Values from experiment

By experiment, one obtains for Ba2Ti2Fe2As4O (I4/mmm, 22 atoms per cell, 298 K, diffraction) a volume of the conventional unit cell of 443.6 Å³. Measurements on K2SeO4 (Pna21, 84 atoms per cell, diffraction) yield a volume of the conventional unit cell of 1401 Å³. By experiment, one obtains for BaB2O4 (R3c, hexagonal axes, Z = 18, 298 K, diffraction) a volume of the conventional unit cell of 1747 Å³. By experiment, one obtains for La6Mg23Sb (Fm-3m, 120 atoms per cell, 298 K, diffraction) a volume of the conventional unit cell of 3185 Å³. By experiment, one obtains for NdFe3(BO3)4 (huntite type, trigonal, R32, hexagonal axes, 60 atoms per cell, 300 K, hexagonal setting, powder neutron diffraction) a volume of the conventional unit cell of 606.1 Å³. By experiment, one obtains for H5C5Br2N (Pca21, Z = 4, 293 K, diffraction) a volume of the conventional unit cell of 706.5 Å³. Measurements on NiAsS (P213, Z = 4) yield a volume of the conventional unit cell of 184 Å³. By experiment, one obtains for SmClO (P4/nmm, Z = 2, diffraction) a volume of the conventional unit cell of 106.6 Å³. Measurements on YRe2 (MgZn2 type (C14), P63/mmc, Z = 4) yield a volume of the conventional unit cell of 222.4 Å³. Measurements on AgH4C2SN2 (P-1, 20 atoms per cell, 293 K, diffraction) yield a volume of the conventional unit cell of 244.4 Å³. By experiment, one obtains for YbCo2 (Fd-3m, Z = 8, powder X-ray diffraction) a volume of the conventional unit cell of 360.2 Å³. By experiment, one obtains for H6C3Cl2O (Pbca, Z = 8, 195 K, diffraction) a volume of the conventional unit cell of 1159 Å³. By experiment, one obtains for Lu2Ti2O7 (cubic pyrochlore, Fd-3m, 88 atoms per cell, 0 K, powder X-ray diffraction) a volume of the conventional unit cell of 1007 Å³. By experiment, one obtains for C2H4O3N6 (P21/c, Z = 4, 293 K, diffraction) a volume of the conventional unit cell of 604 Å³. By experiment, one obtains for Rb2PdC2 (P-3m1, Z = 1, diffraction) a volume of the conventional unit cell of 131.5 Å³. By experiment, one obtains for Mn5Si2 (P41212, Z = 8, diffraction) a volume of the conventional unit cell of 691.8 Å³.